{"formula": "Fe5SiB2", "sg": "#140", "xc": "r2SCAN+DMFT at 600 K with a fixed double counting", "visible light transmittance of a 10 nm metal film (DMFT) [%]": 27, "E_g from paramagnetic DMFT optics [eV]": 0.0, "conductivity spectral weight from 0 to 0.5 eV in DMFT, normalised to its band-theory value [%]": 102, "DMFT-calculated linear absorption coefficient for 5000 nm light [per μm]": 27.4, "DMFT reflectance at 5000 nm [%]": 83, "solar-weighted absorptance of a smooth, flat surface from dynamical mean-field theory [%]": 42.8, "experiment": "band gap 0 eV (metallic, no gap)"}